{"formula": "thortveitite (Sc2Si2O7)", "sg": "C2/m", "measured": "volume = 11.47 Å³/atom (diffraction)", "xc": "mBEEF", "volume per atom [Å³/atom]": 12}
{"formula": "intermetallic ScPdZn", "sg": "Cmcm", "xc": "r2SCAN", "volume per atom [Å³/atom]": 17}
{"formula": "intermetallic Y5HfIr6", "sg": "Cmmm", "xc": "r2SCAN", "volume per atom [Å³/atom]": 19}
{"formula": "intermetallic TiRh3Au5", "sg": "Imm2", "xc": "r2SCAN", "volume per atom [Å³/atom]": 16}
{"formula": "Ag2Al2SSe3", "sg": "C2", "case": "uniaxially strained by +1.2% along [100]", "xc": "PBEsol", "volume per atom [Å³/atom]": 23}
{"formula": "rhodium iridium oxide (RhIrO4)", "sg": "Cmmm", "xc": "r2SCAN", "volume per atom [Å³/atom]": 11}
{"formula": "Na2MgZrSeS3", "sg": "Pm", "xc": "PBEsol", "volume per atom [Å³/atom]": 20}
{"formula": "indium tin bismuth antimonide (In4Sn4Bi3Sb)", "sg": "P-43m", "xc": "LDA", "volume per atom [Å³/atom]": 32}